When Cs3CaNp2O9 [#156] is calculated with r²SCAN+U, the cell volume per atom is 17.1 Å³/atom.
We ran r2SCAN on Ag2AlInSTe3 [P1] and found that its cell volume per atom is 29.7 Å³/atom.
We ran r²SCAN+rVV10 on CsLiBe2I3BrCl2 [#1] and found that its cell volume per atom is 30.7 Å³/atom.
When Fe3CuNi2Ge2 [#69] is calculated with r2SCAN (remark: doubtful), the cell volume per atom is 11.9 Å³/atom.
We ran SevenNet-l3i5 (machine-learned potential) on PdAuSn4 [#123] and found that its cell volume per atom is 24.9 Å³/atom.
We ran vdW-DF2 on CoPt2Ni3Si6 [#99] and found that its cell volume per atom is 14.0 Å³/atom.
We ran r²SCAN+rVV10 on BiInNbTe5 [#1] and found that its cell volume per atom is 33.0 Å³/atom.
As measured, ZnV2O6 (C2) has a volume of 11.07 Å³/atom (diffraction). We ran r²SCAN+rVV10 on brannerite-type zinc metavanadate and found that its cell volume per atom is 10.8 Å³/atom.